DFT results

| crystal | symmetry | system | method | remark | result | observed |
|---|---|---|---|---|---|---|
| NiPd4Au3 | I4/mmm, No. 139 | - | DFT-r2SCAN | - | calculated E_gap 0.00 eV | - |
| C8H12Br2Se | C2/c, No. 15 | - | r2SCAN+rVV10 | - | cell volume per atom 10.4 Å³/atom | volume = 10.73 Å³/atom (100 K, diffraction) |
| KLi2UCl6 | C2/c | - | r2SCAN+U | - | total magnetic moment per atom 0.30 Bohr magnetons per atom | - |
| InAlSb2 | P3m1 | - | r2SCAN0 | - | calculated lowest direct bandgap 1.942 eV | - |
| Rb3Sn2I5Br2 | I4/mmm, No. 139 | - | r2SCAN+rVV10 | - | per-atom electron population of the occupied Rb(4p) states 6.0; occupied Rb 4p band centre relative to the VBM -12.00 eV; per-atom electron population of the occupied Sn(5s) states 1.9; occupied Sn 5s band centre relative to the VBM -6.28 eV; per-atom electron population of the occupied Sn(5p) states 1.7; per-atom electron population of the occupied I(5p) states 5.4 | - |
| Cs8AgAuBr6 | Immm | - | DFT-r2SCAN | - | cell volume per atom 49.6 Å³/atom | - |
| Ba2CeAg2Se5 | C2/m, No. 12 | - | r2SCAN+rVV10 | - | occupied Ce 4f band centre relative to the VBM -0.99 eV; per-atom electron population of the occupied Se(4p) states 4.9; occupied Se 4p band centre relative to the VBM -2.14 eV | - |
| C22H18N2O4 | P-1 | - | r2SCAN+rVV10 | - | electron DOS mass mde 7.9 m_e; Nc at 300 K 5.6e+20 per cm³; energy separation to the next conduction band 0.25 eV; mh 3.2 m_e; hole density-of-states effective mass 5.9 m_e; Nv at 300 K 3.6e+20 per cm³ | - |
| CaSn2Sb2 | R-3m, No. 166 | 121Sb Mössbauer spectrum | r2SCAN+rVV10 | - | δ(Sb) relative to InSb 0.43 mm/s; e²qQ for Sb 2.88 mm/s; zz component of the Sb electric-field-gradient tensor in its principal axis system -6.58 ×10²¹ V/m²; antimony electric field gradient (EFG) asymmetry parameter 0.00 | - |
| NbV3O10 | P-4m2, No. 115 | (102) surface plane, top layer 2 O (out of NbO3), then V (out of VO), O, VO (out of VO3) and 2 O, from the bulk band edges | DFT-HSE06 | - | surface ionization potential (IP) 8.09 eV | - |
| BiCu2F6 | P-1 | - | r2SCAN+U | - | zz component of the Bi electric-field-gradient tensor in its principal axis system -9.52 ×10²¹ V/m²; bismuth electric field gradient (EFG) asymmetry parameter 0.77; magnitude of the Bi quadrupole coupling constant 97.1 MHz; frequency of the uppermost Bi NQR line 15.4 MHz | - |
| Hf5S4 | I4/m | - | DFT-PBEsol | - | E_f -1.24 eV per atom | - |
| CuIn2AsS2 | I-4m2, No. 119 | - | r2SCAN+SOC | The undoped crystal's own electrons and holes change the coefficient by 10 μV/K or more up to 10¹⁹ per cm³ at 300 K, up to 10²⁰ at 600 K and up to 10²⁰ at 900 K, and the second set's often at heavier doping and lower temperature too. Those values, of which some even have their sign reversed, hang on the overlap, and on giving electrons and holes the same relaxation time. r2SCAN can close a real gap | undoped a-axis Seebeck coefficient at 600 K -42 μV/K; undoped a-axis Seebeck coefficient at 900 K -44 μV/K; intrinsic c-axis thermopower at 900 K -75 μV/K | - |
| A15 trimolybdenum silicide | - | - | DFT-r2SCAN | - | mean CLTE (1000 K) 6.5 ppm/°C; mean CLTE (1300 K) 6.6 ppm/°C | - |
| Sr2Rh3PtSn4 | P-4m2, No. 115 | - | DFT-r2SCAN | - | cell volume per atom 22.5 Å³/atom | - |
| Ba3ZnSb2O9 | P63/mmc, No. 194 | T = 600 K | DFT-r2SCAN | - | phonon frequency below which 50% of the heat is carried for a grain size of 100 nm 81 cm-1; phonon frequency below which 90% of the heat is carried for a grain size of 100 nm 429 cm-1 | - |
| NbNi2B2 | I4/mmm, No. 139 | - | DFT-r2SCAN | - | DOS at the Fermi level 0.42 per eV per atom | - |
| Ag2BeGeSe4 | I-4 | Ge vacancy, in the growth that favours it most | r2SCAN with HSE06 band edges | further charges may be stable | E_form at the VBM (q = -4) 7.84 eV | - |
| Rb3WO3F3 | R3, No. 146 | - | optB88-vdW | - | polycrystalline shear modulus in the Voigt-Reuss-Hill approximation 10.57 GPa; E_Hill 29.03 GPa; elastic tensor component C11 56.96 GPa; elastic tensor component C12 39.63 GPa; elastic tensor component C13 28.99 GPa | - |
| Rh2InGe | Pmmn, No. 59 | - | DFT-r2SCAN | - | E_f -0.50 eV per atom | - |
| Cu6ScO8Cl | Fm-3m, No. 225 | - | DFT-r2SCAN | - | calculated E_CBM − E_VBM in the gapped spin channel 0.38 eV | - |
| NbMnFe | Imma | - | DFT-HSE06 | - | cell volume per atom 12.5 Å³/atom | - |
| Ni2PtGe | Cmcm, No. 63 | - | DFT-r2SCAN | - | average QTAIM atomic volume of Ni 10.9 Å^3; average QTAIM atomic volume of Pt 18.3 Å^3; average QTAIM atomic volume of Ge 11.4 Å^3 | - |
| Ba3P3O10Cl | Pca21 | on the r2SCAN structure | r2SCAN with independent particles and HSE06's gap, where absorption reaches 1 per μm | - | calculated optical gap 7.68 eV | - |